Simulation summary

HfNbCSi (P4/mmm, tetragonal) / GGA-PBE / average volume per atom 15.1 Å3/atom
Sc4TiNi2Si (I4/mcm, tetragonal) / GGA-PBE / average volume per atom 18.3 Å3/atom
2H-SiC, uniaxially strained by +1.2% along [0001] / GGA-PBEsol / average volume per atom 10.5 Å3/atom [experimental value: unstrained SiC (P63mc): volume 10.34 Å³/atom (diffraction)]
4H-Ge (P63/mmc) / GGA-PBEsol / average volume per atom 23.2 Å3/atom [experimental value: Ge (Fd-3m): volume 22.63 Å³/atom (298 K, diffraction)]
Tl5Hf2F13 (P2/m) / GGA-PBE / average volume per atom 21.9 Å3/atom
Li2CuAlP2 (P-4m2, tetragonal) / r2SCAN+rVV10 / average volume per atom 15.2 Å3/atom
chalcopyrite ZnSnAs2 (I-42d, tetragonal) / GGA-PBEsol / average volume per atom 25.1 Å3/atom [experimental value: volume 25.04 Å³/atom (diffraction)]
hexagonal close-packed Li / GGA-PBE / average volume per atom 20.3 Å3/atom [experimental value: volume 21.34 Å³/atom (78 K, diffraction)]